DFT results

rVV10 predicts that silver iodide (Cmme, no. 67) (remark: without LO-TO splitting) has a highest Γ-point phonon frequency of 198 cm-1. Measurements on AgI (P63mc) find a highest zone-centre phonon of 112 cm⁻¹ (nanostructure, Raman scattering).
DFT (r2SCAN) predicts that Mg3Se2Te (P3m1) has an average electron effective mass of 0.22 mₑ.
DFT (r2SCAN) gives NiRhCuSn (F-43m, no. 216) a magnetic moment at the Ni site of 0.12 Bohr magnetons and a magnetic moment at the Rh site of 0.08 Bohr magnetons.
r²SCAN+U predicts that Na2Ni2MnO6 (C2/m) has a convex hull distance ΔE_hull of 1 meV/atom and a calculated density of 4.46 g/cm^3.
DFT (r2SCAN) predicts that HfRhPdGa (F-43m, no. 216) has a perceptual lightness L* of 66, a color coordinate a* of 0.00, a b* (CIELAB color) of -8 and a chroma C* of 8.
r²SCAN+rVV10 predicts that amorphous Hf53La19Y19Si9 oxide (remark: a learned potential made the glass) has a harmonic cV at 100 K of 0.140 kJ/(kg K), a harmonic cV at 150 K of 0.205 kJ/(kg K), a harmonic cV at 200 K of 0.255 kJ/(kg K), a harmonic cV at 250 K of 0.291 kJ/(kg K), a harmonic cV at 300 K of 0.317 kJ/(kg K) and a harmonic cV at 400 K of 0.351 kJ/(kg K).
DFT (r2SCAN) predicts that Y4TeS5 (C2/m) has a lattice contribution to the thermal conductivity along a at 300 K (Boltzmann transport, r2SCAN functional) of 3.36 W/(m·K), a b-axis κl at T = 300 K obtained by solving the BTE with the r²SCAN functional of 6.11 W/(m·K), a phonon thermal conductivity along the c axis at 300 K from r2SCAN Boltzmann transport calculations of 2.38 W/(m·K), a phonon mean-free-path at a normalised accumulated thermal conductivity of 0.5 at 300 K (Peierls–Boltzmann equation, r²SCAN) of 26.2 nm, an isotope-pure κph at T = 300 K, averaged over directions (BTE, r2SCAN) of 3.82 W/(m·K) and a Γ_4ph/Γ_total of heat-carrying phonons at 300 K (r2SCAN, BTE) of 6.0 %.
DFT (r2SCAN) gives Sr2Pt3Al5 (Ibam, no. 72) a shortest Pt–Al bond length of 2.54 Å and a shortest Sr–Al bond length of 3.19 Å.
hybrid DFT (HSE06) predicts that holes in NdBi2O4I (P4/mmm) has a S (600 K, doping 1e+18 cm⁻³) of 680 μV K⁻¹, a S (600 K, doping 1e+19 cm⁻³) of 481 μV K⁻¹, a S (600 K, doping 1e+20 cm⁻³) of 285 μV K⁻¹ and a S (600 K, doping 1e+21 cm⁻³) of 113 μV K⁻¹.
DFT (r2SCAN) predicts that NiPdGa2 (P21, no. 4) has an incompressibility of 155 GPa.
r²SCAN with spin–orbit coupling predicts that Ti3Fe2Ni (P4/mmm, no. 123) has an orbital moment per Ni atom (M ∥ c) of 0.011 Bohr magnetons and an orbital moment per Ni atom (M ∥ a) of 0.018 Bohr magnetons.
DFT (r2SCAN) predicts that Fe2Ni7 (P-31m, no. 162) has an electron occupation of the 3d subshell per iron atom of 6.7, a Fe 3d-band center vs. EF (occupied states) of -3.27 eV, an electron occupation of the 3d subshell per nickel atom of 8.8 and a Ni 3d-band center vs. EF (occupied states) of -2.32 eV.